Values from experiment

Q: What cell volume V has been measured for LiFeCr4O8 (A-site ordered cubic spinel, F-43m, 56 atoms per cell, ceramic, 300 K, powder XRD)?
A: 566.7 Å³.